DFT results

Mg<sub>2</sub>Sc<sub>2</sub>Pt<sub>3</sub> (R-3m), neutral Pt<sub>Sc</sub> center, calculated in a cell of 49 atoms | HSE | electronic DOS in a window of about ±0.4 eV centered on the Fermi energy: 0.386 states/eV per atom
YMgAlSe<sub>4</sub> (Imma), Zr<sub>Y</sub> center | DD-RSH-CAM | (1+/0) donor level above the valence band: 1.60 eV | (1+/0) donor level below the conduction band: 0.15 eV
NbPd<sub>4</sub>Pt<sub>4</sub> (I4/mmm) | r²SCAN | reflectance trough wavelength: 620 nm | reflectivity at the dip: 63 %
holmium phosphate (I4<sub>1</sub>/amd) | r2SCAN shifted to the HSE06 gap | refractive index for 589 nm light polarised normal to the c axis: 1.72 | refractive index along the c axis at 589 nm: 1.80
Ba<sub>2</sub>Ni<sub>2</sub>ClF<sub>7</sub> (P2<sub>1</sub>/m), absolute temperature 300 K | r2SCAN+U | percentage ratio of third-order to harmonic forces under classical thermal sampling: 22 | percent of heat-carrying phonon scattering due to four-phonon processes: 15 | Wigner coherence term as a percentage of total κ<sub>L</sub>: 25
γ-Cu<sub>9</sub>Al<sub>4</sub> | r²SCAN | C<sub>11</sub>: 259 GPa | C<sub>12</sub>: 92.5 GPa | C<sub>44</sub>: 77.8 GPa
CaS (F-43m) | GW (G0W0@r2SCAN) | theoretical energy band gap: 5.48 eV [observed: CaS (Fm-3m): band gap 4.41 eV]
2D heterostructure WSeTe/In2Se3-oct | r2SCAN+rVV10 with HSE06 band edges (remark: unreliable, as it has next to no gap) | conduction band discontinuity ΔE<sub>c</sub> (positive if higher in the top layer): 1.578 eV
Cu<sub>2</sub>Bi<sub>2</sub>HfO<sub>4</sub>SeS (Cmcm) | r²SCAN (remark: doubtful) | harmonic average of the effective mass of holes over crystal directions: 0.782 m0
magnesium tungstate (Cmcm) | GGA-PBEsol | long-wavelength refractive index n<sub>∞</sub> averaged over polarisation directions: 1.807 [observed: MgWO4 (P2/c): refractive index 1.988 (at 633 nm, least principal value, prism coupler)]
LuSc5Au6Sb8 (I-4), temperature: 600, bands: hse06, carriers: electrons, doping: 19 | r2SCAN's bands fitted to HSE06's (with spin-orbit coupling) | energy gap E<sub>g</sub> of the band structure used, at the HSE06+SOC level: 0.78 eV
HoAu (Pm-3m) | r²SCAN | N(E<sub>F</sub>) including spin-orbit coupling: 0.46 per eV per atom
YFe<sub>4</sub>P<sub>2</sub> (P4<sub>2</sub>/mnm) | r2SCAN with spin–orbit coupling | magnetocrystalline anisotropy energy per unit volume: -0.090 MJ/m³ | magnetocrystalline anisotropy energy: -0.014 meV per magnetic atom | magnetic polarization J (spin only): 1.24 T
copper gallium sulfide (Pmn2<sub>1</sub>) | r²SCAN (remark: may be too low, without LO-TO splitting) | ω<sub>max</sub>: 418 1/cm
Ba<sub>2</sub>Pd<sub>3</sub>Ga<sub>2</sub> (C2/m) | r²SCAN | bulk resistivity times mean free path along the axis where the product is largest: 44.8 ×10⁻¹⁶ Ω m²
La2Ni3 on ZnTe(110) | r²SCAN | interface energy per unit area: -1.26 J/m^2
Cs4AuSF (I4mm) | r2SCAN+rVV10 shifted to the HSE06 gap | theoretical absorption threshold measured from the band-gap energy: 0.11 eV | energy at which direct absorption first reaches 10 per micrometre: 3.10 eV | direct optical absorption coefficient α at λ = 589 nm: 0.00 per μm | ideal solar conversion efficiency of a 0.5 micron thick PV cell without phonon-assisted absorption: 9.8 %
Rb<sub>3</sub>GaO<sub>3</sub> (C2/m) | r²SCAN | energy offset between the first and second valence bands: 0.04 eV
ordered W<sub>0.5</sub>Mo<sub>0.5</sub>B<sub>2</sub>(012) slab (Pmmn) | r²SCAN | specific surface energy: 3.12 J/m^2
SnGeO3 (R-3) | r2SCAN+rVV10 | G-modulus: 34.0 GPa | E: 82.5 GPa | Poisson's ratio ν: 0.21 | D<sub>calc</sub>: 5.44 g cm⁻³ | bulk modulus (K): 25.7 GPa | universal anisotropy: 6.2
LaYCo (Immm), P = 6 GPa | PET-OMat-S (machine-learned potential) | volume: 23.2 Å^3/atom
Ti<sub>3</sub>O(0001) [P-31c]/Cu(111) [Fm-3m] interface, fit 2 | r2SCAN+rVV10 | work of separation: 4.04 J/m^2 | shortest nearest-neighbor distance across the interface: 2.42 Å | contact potential V<sub>c</sub>: -0.403 eV
Al host with Mo solute at T = 600 K | r²SCAN | ΔV per solute atom: -2.62 Å³
YNiZn<sub>4</sub> (Pmma) | r²SCAN | first-neighbor distance r(Ni–Zn): 2.30 Å | first-neighbor distance r(Y–Ni): 2.67 Å